Calculated properties

With r2SCAN, we obtain for hexagonal BiCuO₂ (P6₃/mmc, no. 194) an atomic volume of 17.2 Å3/atom.

With OFR2, we obtain for hexagonal scandium monoantimonide (ScSb) (P6₃/mmc, no. 194) an atomic volume of 25.4 Å3/atom. Experiment gives ScSb (Fm-3m) a volume of 24.87 Å³/atom (diffraction).

Calculations on rhombohedral Mg₂AlGa₃O₈ (R3̄m, no. 166) with PBEsol+D3 yield an atomic volume of 10.3 Å3/atom.

With r2SCAN, we obtain for orthorhombic Ba₃Ag₄Au₄ (Immm, no. 71) an atomic volume of 26.9 Å3/atom.

Calculations on tetragonal Co₂HfSi₂ (I4/mmm, no. 139) (-3% biaxial strain in the (100) plane) with BLYP yield an atomic volume of 13.4 Å3/atom.

Calculations on rhombohedral Cd₂FeSbO₆ (R3, no. 146) with r2SCAN yield an atomic volume of 12.3 Å3/atom.

With r²SCAN+rVV10, we obtain for monoclinic GaPuCl₅ (C2/c, no. 15) an atomic volume of 30.3 Å3/atom.

With HISS, we obtain for monoclinic Nb₂PdSe₄ (C2/m, no. 12) an atomic volume of 19.9 Å3/atom.

Calculations on orthorhombic Ca₂In₂O₅ (Ima2, no. 46) with r2SCAN yield an atomic volume of 14.2 Å3/atom.

Calculations on trigonal TaNb₃Ga₂C₂ (P3m1, no. 156) with r2SCAN yield an atomic volume of 14.4 Å3/atom.

Calculations on orthorhombic AgSn₂Te₃ (Immm, no. 71) with r²SCAN+rVV10 yield an atomic volume of 28.6 Å3/atom.

Calculations on trigonal TlMnTeO₆ (P312, no. 149) with r2SCAN yield an atomic volume of 13.0 Å3/atom.

With r2SCAN, we obtain for Cs3K2AgSb2 (R-3m) an atomic volume of 41.8 Å3/atom.

Calculations on monoclinic Hg₂Cd₂S₂TeSe (Cm, no. 8) (Cm order) with Stillinger-Weber (force field) yield an atomic volume of 27.7 Å3/atom.

Calculations on trigonal Au₂ZrCl₆ (P3̄m1, no. 164) with SevenNet-l3i5 (machine-learned potential) (remark: doubtful: it relaxed to a cell whose proportions differ from the given one's by over 8%) yield an atomic volume of 40.1 Å3/atom.

With r2SCAN, we obtain for tetragonal FeNi₄ (I4/m, no. 87) an atomic volume of 10.8 Å3/atom.

Calculations on Ba5Zn4Cd2 (Amm2) with r2SCAN yield an atomic volume of 32.6 Å3/atom.

Calculations on monoclinic Mg₂PdGa₆ (C2/m, no. 12) with r2SCAN yield an atomic volume of 17.6 Å3/atom.

Calculations on FeSbO4 (I41md) with CHGNet 0.3.0 (machine-learned potential) yield an atomic volume of 11.5 Å3/atom.

With r2SCAN, we obtain for CaCuAu4Al2 (R-3m) an atomic volume of 18.4 Å3/atom.

Calculations on hexagonal bismuth selenide chloride (BiSeCl) (P6₃mc, no. 186) with r²SCAN+D3(BJ) yield an atomic volume of 29.7 Å3/atom.

Calculations on spinel magnesium indium selenide with MACE-MPA-0 (machine-learned potential) yield an atomic volume of 26.6 Å3/atom.

With r2SCAN, we obtain for trigonal Sc₁₄Hf₁₅N₃₀ (P3̄m1, no. 164) an atomic volume of 11.7 Å3/atom.

Calculations on tetragonal Ba₄Fe₂S₄I₅ (I4/m, no. 87) with r2SCAN yield an atomic volume of 33.4 Å3/atom. Experimentally, Ba4Fe2S4I5 (I4/m) has a volume of 32.34 Å³/atom (153 K, diffraction).

Calculations on tetragonal lithium monouranate (Li₂UO₄) (I4/mmm, no. 139) with rVV10+U yield an atomic volume of 14.3 Å3/atom. Measurements on Li2UO4 (Pnma) find a volume of 11.73 Å³/atom (diffraction).

With r2SCAN, we obtain for tetragonal TiTaSb (I4/mmm, no. 139) an atomic volume of 19.5 Å3/atom.

Calculations on rhombohedral Na₈PbO₆ (R3̄, no. 148) with r2SCAN yield an atomic volume of 13.2 Å3/atom.

With r2SCAN, we obtain for tetragonal ScCu₄As₂ (P4₂/mnm, no. 136) an atomic volume of 14.5 Å3/atom.

Calculations on tetragonal Zn₃SnS₄ (P4/mmm, no. 123) with HSE06 yield an atomic volume of 18.5 Å3/atom.

Calculations on trigonal BiAlOsO₆ (P312, no. 149) with r2SCAN yield an atomic volume of 12.1 Å3/atom.

With r2SCAN, we obtain for monoclinic TlSnF₃ (Cc, no. 9) an atomic volume of 20.2 Å3/atom.

Calculations on tetragonal W₄Co (I4/m, no. 87) with PBEsol yield an atomic volume of 14.8 Å3/atom.